Calculated properties

## monoclinic Sc6RuZn3 (P2_1/m, monoclinic)
r²SCAN results
distance to the convex hull: 32 meV per atom
cohesion energy: 3.86 eV per atom
total DOS at the Fermi energy: 0.41 per eV per atom
Sommerfeld constant without mass enhancement: 9.6 mJ/(mol K²)
density ρ: 4.90 g/cc

## D03 Cu3Al
r²SCAN results
distance to the convex hull: 17 meV per atom
cohesion energy: 4.00 eV per atom
total DOS at the Fermi energy: 0.26 per eV per atom
Sommerfeld constant without mass enhancement: 2.44 mJ/(mol K²)
density ρ: 7.48 g/cc

## Ti12AuIn3 (P4/mmm)
r²SCAN results
distance to the convex hull: 31 meV per atom
cohesion energy: 4.39 eV per atom
total DOS at the Fermi energy: 0.57 per eV per atom
Sommerfeld constant without mass enhancement: 21.4 mJ/(mol K²)
density ρ: 6.34 g/cc

## monoclinic La8AuZn2 (C2/m, monoclinic)
r²SCAN results
distance to the convex hull: 29 meV per atom
cohesion energy: 3.71 eV per atom
total DOS at the Fermi energy: 0.85 per eV per atom
Sommerfeld constant without mass enhancement: 22.1 mJ/(mol K²)
density ρ: 6.94 g/cc
SOC-corrected formation energy: -0.279 eV per atom

## LaIrSi (P213)
r²SCAN results
distance to the convex hull: 0.0 meV per atom
cohesion energy: 6.34 eV per atom
total DOS at the Fermi energy: 0.31 per eV per atom
Sommerfeld constant without mass enhancement: 2.16 mJ/(mol K²)
density ρ: 9.05 g/cc
SOC-corrected formation energy: -1.088 eV per atom
measured: Sommerfeld coefficient 2.799 mJ/(mol K²) (at a low temperature, from the heat capacity, on a polycrystal)

## tetragonal Ti2Rh5GaB2 (P4/mbm, tetragonal)
r²SCAN results
distance to the convex hull: 19 meV per atom
cohesion energy: 5.97 eV per atom
total DOS at the Fermi energy: 0.46 per eV per atom
Sommerfeld constant without mass enhancement: 10.9 mJ/(mol K²)
density ρ: 9.28 g/cc

## tetragonal Sc2VInC (P4/mmm, tetragonal)
r²SCAN results
distance to the convex hull: 46 meV per atom
cohesion energy: 5.19 eV per atom
total DOS at the Fermi energy: 0.28 per eV per atom
Sommerfeld constant without mass enhancement: 3.30 mJ/(mol K²)
density ρ: 5.21 g/cc

## orthorhombic Zr2Zn3Ga3 (Pmmm, orthorhombic)
r²SCAN results
distance to the convex hull: 0.0 meV per atom
cohesion energy: 3.55 eV per atom
total DOS at the Fermi energy: 0.25 per eV per atom
Sommerfeld constant without mass enhancement: 4.72 mJ/(mol K²)
density ρ: 7.43 g/cc

## Ni8BAs2 (C2/m)
r²SCAN results
distance to the convex hull: 74 meV per atom
cohesion energy: 4.62 eV per atom
total DOS at the Fermi energy: 0.46 per eV per atom
Sommerfeld constant without mass enhancement: 12.0 mJ/(mol K²)
density ρ: 8.83 g/cc

## hexagonal La6PtGa2 (P-62m, hexagonal)
r²SCAN results
distance to the convex hull: 31 meV per atom
cohesion energy: 4.50 eV per atom
total DOS at the Fermi energy: 0.67 per eV per atom
Sommerfeld constant without mass enhancement: 14.22 mJ/(mol K²)
density ρ: 7.28 g/cc
SOC-corrected formation energy: -0.610 eV per atom

## Pd9Ag2Sn (P4/mmm)
r²SCAN results
distance to the convex hull: 25 meV per atom
cohesion energy: 4.01 eV per atom
total DOS at the Fermi energy: 0.85 per eV per atom
Sommerfeld constant without mass enhancement: 24.0 mJ/(mol K²)
density ρ: 11.45 g/cc
SOC-corrected formation energy: -0.180 eV per atom

## PrMgGa (P-62m)
r²SCAN results
distance to the convex hull: 0.0 meV per atom
total DOS at the Fermi energy: 0.12 per eV per atom
Sommerfeld constant without mass enhancement: 0.87 mJ/(mol K²)
density ρ: 5.27 g/cc

## Sc3AsP2 (Pnma)
r²SCAN results
distance to the convex hull: 7 meV per atom
cohesion energy: 5.27 eV per atom
total DOS at the Fermi energy: 0.11 per eV per atom
Sommerfeld constant without mass enhancement: 1.62 mJ/(mol K²)
density ρ: 3.88 g/cc

## Ca2LaAl6 (P6/mmm)
r²SCAN results
distance to the convex hull: 78 meV per atom
cohesion energy: 3.64 eV per atom
total DOS at the Fermi energy: 0.46 per eV per atom
Sommerfeld constant without mass enhancement: 9.72 mJ/(mol K²)
density ρ: 2.99 g/cc

## tetragonal Ca2ScIr4Ge3 (P-4m2, tetragonal)
r²SCAN results
distance to the convex hull: 25 meV per atom
cohesion energy: 5.63 eV per atom
total DOS at the Fermi energy: 0.39 per eV per atom
Sommerfeld constant without mass enhancement: 9.2 mJ/(mol K²)
density ρ: 9.98 g/cc
SOC-corrected formation energy: -0.771 eV per atom

## tetragonal Sc12AgAl3 (P4/mmm, tetragonal)
r²SCAN results
distance to the convex hull: 56 meV per atom
cohesion energy: 4.08 eV per atom
total DOS at the Fermi energy: 0.91 per eV per atom
Sommerfeld constant without mass enhancement: 34.2 mJ/(mol K²)
density ρ: 3.45 g/cc

## trigonal ScRh3Zn2 (P-3m1, trigonal)
r²SCAN results
distance to the convex hull: 0.0 meV per atom
cohesion energy: 4.60 eV per atom
total DOS at the Fermi energy: 0.45 per eV per atom
Sommerfeld constant without mass enhancement: 6.42 mJ/(mol K²)
density ρ: 9.42 g/cc

## monoclinic Ba2Sr2PdAu2 (C2/m, monoclinic)
r²SCAN results
distance to the convex hull: 58 meV per atom
cohesion energy: 3.27 eV per atom
total DOS at the Fermi energy: 0.60 per eV per atom
Sommerfeld constant without mass enhancement: 9.94 mJ/(mol K²)
density ρ: 6.18 g/cc
SOC-corrected formation energy: -0.607 eV per atom

## tetragonal MgCuGe (P4/nmm, tetragonal)
r²SCAN results
distance to the convex hull: 7 meV per atom
cohesion energy: 3.35 eV per atom
total DOS at the Fermi energy: 0.28 per eV per atom
Sommerfeld constant without mass enhancement: 1.98 mJ/(mol K²)
density ρ: 5.43 g/cc

## orthorhombic Sr3Au7Ge4 (Imm2, orthorhombic)
r²SCAN results
distance to the convex hull: 26 meV per atom
cohesion energy: 3.74 eV per atom
total DOS at the Fermi energy: 0.28 per eV per atom
Sommerfeld constant without mass enhancement: 9.4 mJ/(mol K²)
density ρ: 10.8 g/cc
SOC-corrected formation energy: -0.542 eV per atom

## Eu2NI (R-3m)
r²SCAN+rVV10 results
distance to the convex hull: 5 meV per atom
cohesion energy: 4.21 eV per atom
total DOS at the Fermi energy: 0.60 per eV per atom
Sommerfeld constant without mass enhancement: 5.68 mJ/(mol K²)
density ρ: 7.61 g/cc
SOC-corrected formation energy: -1.451 eV per atom

## monoclinic SbTe3 (C2/m, monoclinic)
r²SCAN+rVV10 results
distance to the convex hull: 111 meV per atom
cohesion energy: 2.55 eV per atom
total DOS at the Fermi energy: 0.56 per eV per atom
Sommerfeld constant without mass enhancement: 5.28 mJ/(mol K²)
density ρ: 6.70 g/cc
SOC-corrected formation energy: 0.028 eV per atom

## Pd8Ga2Sn (Immm)
r²SCAN results
distance to the convex hull: 34 meV per atom
cohesion energy: 4.30 eV per atom
total DOS at the Fermi energy: 0.32 per eV per atom
Sommerfeld constant without mass enhancement: 8.2 mJ/(mol K²)
density ρ: 10.78 g/cc
SOC-corrected formation energy: -0.506 eV per atom

## rhombohedral NaCa3PtO6 (R-3c, rhombohedral)
r²SCAN results
distance to the convex hull: 0.0 meV per atom
cohesion energy: 4.98 eV per atom
total DOS at the Fermi energy: 0.29 per eV per atom
Sommerfeld constant without mass enhancement: 7.6 mJ/(mol K²)
density ρ: 5.27 g/cc
SOC-corrected formation energy: -2.268 eV per atom